DFT results

As at the P position in Y2PTe (No. 166) (x_As = 14.3%) was studied in r2SCAN, where its lattice parameter a equals 4.136 Å, its c equals 21.14 Å, its mean dopant–neighbour distance over the 6 closest atoms equals 2.869 Å and its relative change in mean atomic volume equals 0.567 %.
Within HSE06+D3, C8H4N2 (No. 14) is found to have a lattice parameter a of 3.918 Å, a lattice parameter b of 6.957 Å, a c of 11.88 Å, a density of 1.332 g/cm3, a mean NN distance of 1.147 Å and a β (conventional cell) of 99.41 degrees. In experiments on it, a = 3.868, b = 7.08, c = 12.127 Å (single crystal, 293 K, single-crystal diffraction, on the paper's own axes).
Within HSE06, BaZrGeO5 (No. 15) is found to have a lattice parameter a of 7.176 Å, a lattice parameter b of 9.568 Å and a c of 7.644 Å.
Within r2SCAN, Ba2TiTaO6 (No. 225) (3 GPa) is found to have a lattice parameter a of 8.064 Å, a density of 7.592 g/cm3, a mean NN distance of 2.181 Å, a min. Ti–1NN distance of 2.019 Å, a largest Ti–ligand distance in the first coordination shell of 2.019 Å and a ΔV/V of -1.601 %.
Within PBEsol, Ta at the U position in Ba2UMnO6 (No. 225) (1 out of 4) is found to have a lattice parameter a of 8.255 Å, a mean dopant–neighbour distance over the 6 closest atoms of 1.984 Å and a relative change in mean atomic volume of -3.663 %.
Within r2SCAN+rVV10, Ge6SnSe8 (R-3) is found to have a lattice parameter a of 9.190 Å, a c of 15.91 Å, a density of 5.077 g/cm3, a mean NN distance of 2.538 Å, a min. Sn–1NN distance of 2.724 Å and a largest Sn–ligand distance in the first coordination shell of 2.724 Å.
In5Al3As4Sb4 (R3m) was studied in r2SCAN, where its lattice parameter a equals 4.373 Å, its c equals 85.74 Å, its density equals 5.059 g/cm3 and its mean NN distance equals 2.617 Å.
Within PBE, Th3N4 (No. 166) is found to have a lattice parameter a of 3.881 Å and a c of 27.496 Å. In the lab, it shows a = 3.87, c = 27.39 Å (hexagonal).
Li at the Pt position in fluorite-type PtAl2 (No. 225) (1 out of 16) was studied in r2SCAN, where its lattice parameter a equals 5.911 Å, its mean dopant–neighbour distance over the 8 closest atoms equals 2.627 Å and its relative change in mean atomic volume equals 0.332 %.
S at the Se position in Sc3SiSe2 (No. 71) (x_S = 10%) was studied in r2SCAN, where its lattice parameter a equals 3.848 Å, its lattice parameter b equals 5.432 Å, its c equals 11.67 Å, its mean dopant–neighbour distance over the 6 closest atoms equals 2.698 Å and its relative change in mean atomic volume equals -0.850 %.
Within HSE06, SrCu2O2 (I41/amd) is found to have a lattice parameter a of 5.511 Å, a c of 9.835 Å, a density of 5.486 g/cm3, a mean NN distance of 1.968 Å, a min. O–1NN distance of 1.846 Å and a largest O–ligand distance in the first coordination shell of 1.846 Å. As measured, it has a = 5.48 Å (single crystal, X-ray diffraction) and a density of 5.51 g/cm³ (single crystal, direct density measurement).
Within r2SCAN, Ta at the W position in VWCr2 (No. 123) (1 out of 8) is found to have a lattice parameter a of 4.188 Å, a c of 2.970 Å, a mean dopant–neighbour distance over the 8 closest atoms of 2.589 Å and a relative change in mean atomic volume of 0.471 %.
AgCu2I4 (C2) was studied in r2SCAN, where its lattice parameter a equals 8.737 Å, its lattice parameter b equals 11.90 Å, its c equals 6.178 Å, its density equals 5.430 g/cm3, its mean NN distance equals 2.614 Å and its average bond length from Cu to its 4 closest atoms equals 2.585 Å.
Within r2SCAN, In at the Sn position (next to 4 S and 2 Te) in Sn3PtS6Te2 (No. 8) (1 out of 12) is found to have a lattice parameter a of 12.83 Å, a lattice parameter b of 7.752 Å, a c of 7.401 Å, a mean dopant–neighbour distance over the 6 closest atoms of 2.745 Å and a relative change in mean atomic volume of -0.375 %.
EuMnO3 (No. 62) was studied in r2SCAN+rVV10, where its lattice parameter a equals 5.397 Å, its lattice parameter b equals 7.657 Å and its c equals 5.388 Å. Measurements on it find a = 5.866, b = 7.448, c = 5.34 Å (diffraction, on the paper's own axes).
B20 PdGa was studied in optB86b-vdW, where its lattice parameter a equals 4.923 Å. In the lab, it shows a = 4.897 Å (295 K, Guinier powder X-ray diffraction).